## CaC6O5N2H4 (P21/c, Z = 4, 298 K, diffraction)
Experimental results
cell volume: 795.1 Å³, or 11.04 Å³ per atom